{"formula": "monoclinic Sr4TiSnO8", "sg": "C2/m", "xc": "r2SCAN+D3(BJ)-ATM", "formation energy [eV atom⁻¹]": -3.04}
{"formula": "In2Bi2Se5", "sg": "P-3m1", "case": "-4.5% biaxial strain in the (0001) plane", "xc": "rVV10", "lowest optical-branch frequency at the BZ center (negative for an imaginary mode) [cm⁻¹]": -45.90}
{"formula": "monoclinic Rb2TlTeS", "sg": "P2_1/m", "xc": "r2SCAN+rVV10", "principal EFG component V_zz at the Tl site [×10²¹ V/m²]": -34.0, "η_Q(Tl)": 0.75, "principal EFG component V_zz at the Te site [×10²¹ V/m²]": 44.1, "η_Q(Te)": 0.49, "principal EFG component V_zz at the S site [×10²¹ V/m²]": 11.2, "η_Q(S)": 0.01}
{"formula": "Zr2PdAl3", "sg": "R-3m", "xc": "r²SCAN", "magnetic polarization J [T]": 0.20, "P(E_F) [%]": -8}
{"formula": "monoclinic HfSnO4", "sg": "C2/m", "xc": "r²SCAN", "lowest optical-branch frequency at the BZ center (negative for an imaginary mode) [cm⁻¹]": 72.40}
{"formula": "monoclinic La2Pd6Cu", "sg": "C2/m", "xc": "r²SCAN", "Pd–Cu nearest-neighbor distance [Å]": 2.51, "La–Pd nearest-neighbor distance [Å]": 2.96}
{"formula": "rock-salt SrO", "sg": "Fm-3m", "case": "temperature: 300", "measured": "thermal conductivity = 10 W/(m K) (300 K)", "xc": "r²SCAN", "LTC in the direction of easiest heat flow at room temperature from the phonon Boltzmann equation at the r2SCAN level [W/m·K]": 13.35, "r2SCAN-BTE orientationally averaged lattice thermal conductivity at room temperature in the isotopically pure limit [W/m·K]": 13.40, "proportion of the scattering of heat-conducting phonons due to four-phonon processes at room temperature with the r²SCAN meta-GGA [%]": 12.1, "phonon mean free path at 50% cumulative lattice thermal conductivity at room temperature (BTE, r2SCAN) [nm]": 99.1, "κ_ph,a (300 K, r2SCAN BTE) [W/m·K]": 13.35, "κ_lat,b (300 K, BTE, r2SCAN) [W/m·K]": 13.35}
{"formula": "PdCuAsO", "sg": "P4/nmm", "xc": "HSE06", "magnitude of the largest Cu magnetic moment within atomic spheres [Bohr magnetons]": 0.70}
{"formula": "BaCa(SeO4)2", "sg": "R-3", "xc": "r²SCAN", "centroid of the Ba-projected phonon DOS [cm⁻¹]": 81, "centroid of the Ca-projected phonon DOS [cm⁻¹]": 208, "centroid of the Se-projected phonon DOS [cm⁻¹]": 335, "centroid of the O-projected phonon DOS [cm⁻¹]": 435}
{"formula": "K2B2S7", "sg": "C2/c", "case": "holes", "xc": "HSE06 + SOC", "300 K Seebeck coefficient when doped to 1e+18 carriers per cubic centimeter [uV/K]": 617, "300 K Seebeck coefficient when doped to 1e+19 carriers per cubic centimeter [uV/K]": 420, "300 K Seebeck coefficient when doped to 1e+20 carriers per cubic centimeter [uV/K]": 229, "300 K Seebeck coefficient when doped to 1e+21 carriers per cubic centimeter [uV/K]": 83}
{"formula": "amorphous CaO–SiO2–Al2O3 (44.9 mol% CaO, 42.7 mol% SiO2, 12.4 mol% Al2O3)", "xc": "r2SCAN+rVV10", "remark": "a learned potential made the glass; this method failed its lab check; its conductivities tend to be low", "harmonic Allen-Feldman heat conductivity at room temperature [W/m·K]": 0.870, "thermal diffusivity a (T = 300 K) [mm²/s]": 0.425}
{"formula": "orthorhombic Y2Pd5Zn5", "sg": "Pmmm", "xc": "r²SCAN", "average Bader volume of Y [Å^3]": 16.0, "average Bader volume of Pd [Å^3]": 19.5, "average Bader volume of Zn [Å^3]": 15.0}
{"formula": "tetragonal Li4CuZnGa2", "sg": "P-4m2", "xc": "r²SCAN", "reflectance trough wavelength [nm]": 440, "reflectivity at the dip wavelength [%]": 6}
{"formula": "orthorhombic CaRhAs2", "sg": "Pnma", "xc": "r²SCAN", "shear modulus G [GPa]": 43, "Young's modulus of elasticity [GPa]": 107}
{"formula": "monoclinic Np(HPO3)2", "sg": "C2/m", "xc": "r2SCAN+rVV10", "average Bader volume of Np [Å^3]": 16.9, "average Bader volume of H [Å^3]": 9.9, "average Bader volume of P [Å^3]": 3.7, "average Bader volume of O [Å^3]": 17.3}
{"formula": "monoclinic SrAu3Sn2", "sg": "C2/m", "xc": "r²SCAN", "principal EFG component V_zz at the Sr site [×10²¹ V/m²]": 2.72, "η_Q(Sr)": 0.53, "magnitude of C_Q(Sr) [MHz]": 20.1, "maximum strontium nuclear quadrupole resonance (NQR) frequency [MHz]": 3.27}
{"formula": "tetragonal Li6OsN4", "sg": "P4_2/nmc", "case": "189Os Mössbauer spectrum", "xc": "r²SCAN", "Os Mössbauer isomer shift with respect to the ¹⁸⁹Ir source [mm/s]": -1.87}
{"formula": "orthorhombic V6MnAl", "sg": "Amm2", "xc": "r²SCAN", "magnetic polarization J [T]": 0.023, "P(E_F) [%]": -8}
{"formula": "monoclinic Fe7Ti3O15", "sg": "Cc", "xc": "r2SCAN+U shifted to the HSE06 gap", "calculated onset energy in excess of the band gap E_g [eV]": 0.20, "direct absorption onset at α = 10 μm⁻¹ [eV]": 2.68, "linear absorption coefficient (direct transitions, 589 nm) [per μm]": 1.3, "photovoltaic efficiency limit of a 0.5 μm film from direct optical transitions [%]": 25.7}
{"formula": "tetragonal RhPdSn4", "sg": "P4/mmm", "xc": "r²SCAN", "Rh 4d PDOS at E_F (states/eV/Rh atom)": 0.41, "Pd 4d PDOS at E_F (states/eV/Pd atom)": 0.19, "Sn 5s PDOS at E_F (states/eV/Sn atom)": 0.099, "Sn 5p PDOS at E_F (states/eV/Sn atom)": 0.27}
{"formula": "cubic MgZrIrIn", "sg": "F-43m", "case": "absolute temperature 600 K", "xc": "r²SCAN", "phononic part of the thermal conductivity [W/m·K]": 2.8, "k_L (no isotope scattering) [W/m·K]": 2.9, "phonon thermal conductivity κ_ph in grains of size 100 nm [W/m·K]": 2.4, "lattice heat diffusivity [mm²/s]": 1.3, "C_V/V [MJ/(m³ K)]": 2.27, "C_v-weighted anharmonic phonon linewidth as % of frequency": 2.7}
{"formula": "tetragonal NpNi2Si2", "sg": "I4/mmm", "xc": "r²SCAN", "net magnetization [μB per atom]": 0.00}
{"formula": "orthorhombic PdSi(111)/trigonal ZrS2(0001) interface", "xc": "r2SCAN+rVV10", "remark": "this method failed a lab check: work of separation", "work per unit area to separate the interface into two free surfaces [J/m2]": 0.789}
{"formula": "orthorhombic Be2SiON2", "sg": "Pmc2_1", "xc": "r²SCAN", "formation energy [eV atom⁻¹]": -1.90}